| Formula | Space group | Case | Theory | Volume [Å³ per atom] | experiment |
|---|---|---|---|---|---|
| Be3CaO4 | P-62c | - | DFT-r2SCAN | 9.7 | - |
| CaMnO3 | Cmcm | - | r²SCAN+U | 10.3 | - |
| AgPd2RhBa6 | R3 | - | DFT-r2SCAN | 39.6 | - |
| ZnSiO3 (zinc metasilicate) | Cm | - | DFT-r2SCAN | 14.1 | ZnSiO3 (C2/c): volume = 11.05 Å³/atom (diffraction) |
| Ga2IrLa2 | C2/m | - | DFT-r2SCAN | 24.1 | - |
| ZrPd8Cu2 | C2/m | - | DFT-r2SCAN | 14.8 | - |
| Cs2ZnTiS4 | Fddd | - | r²SCAN+rVV10 | 30.4 | - |
| ordered ZnS0.75Se0.25 | Amm2 | - | DFT-PBEsol | 20.0 | - |
| hafnon (hafnium(IV) silicate) | - | - | DFT-PBEsol | 10.9 | volume = 10.73 Å³/atom (diffraction) |
| Se2Br | C2/m | - | rVV10 | 28.2 | - |
| Ge5C | I-4m2 | - | DFT-PBEsol | 18.8 | - |
| NbSc2LiO6 | P21/c | - | r²SCAN+D3(BJ) | 10.8 | - |
| Au3RhTa2 | Pm | - | DFT-r2SCAN | 16.6 | - |
| CdI2-type silicon(IV) sulfide | P-3m1 | - | vdW-DF-cx | 18.1 | SiS2 (I-42d): volume = 21.34 Å³/atom (diffraction) |
| Sn4CuAuPd4 | Pm | - | BEEF-vdW | 20.2 | - |
| GaSr3O | Pm-3m | - | vdW-DF3-opt2 | 26.3 | - |
| InGaS3 | Cmc21 | - | rev-vdW-DF2 | 22.5 | - |
| TiPN3 | Amm2 | - | DFT-r2SCAN | 12.7 | - |
| In3Te4 | R-3m | +3% uniaxial deformation along [0001] | rVV10 | 33.0 | - |
| P | P2/m | - | BEEF-vdW | 21.5 | P (Cmce): volume = 19.03 Å³/atom (293 K, diffraction) |
| Al3Cu2 | I4/mmm | - | EAM (force field) | 15.0 | - |
| Zn2GaGe | R3m | - | DFT (LDA) | 17.1 | - |
| La3Cs3TeS5 | Cm | - | DFT-r2SCAN | 34.7 | - |
| Cu2MoTi3 | P-3m1 | - | DFT-PBEsol | 14.4 | - |
| C24H12B2N4S4 | P-1 | at 1 GPa | r²SCAN+D4 | 11.4 | C24H12B2N4S4 (P-1) at ambient pressure: volume = 12.53 Å³/atom (173 K, diffraction) |
| Na2HfO6H6 | R-3 | - | r²SCAN+rVV10 | 9.4 | volume = 9.84 Å³/atom (diffraction) |
| AlMgY | Imma | - | optB88-vdW | 22.5 | - |
| Ba4PI2Br3 | Cm | - | DFT-r2SCAN | 43.2 | - |
| PdFe2Ti3 | P4/mmm | - | rSCAN | 13.7 | - |
| Co2Ra3H12 | P-3m1 | - | DFT-r2SCAN | 13.5 | - |
| FeCsSb | P4/nmm | P = 4 GPa | MACE-MPA-0 (machine-learned potential) | 26.6 | - |
| Cu3NdS3 | P-31m | - | DFT-HSE06 | 18.6 | - |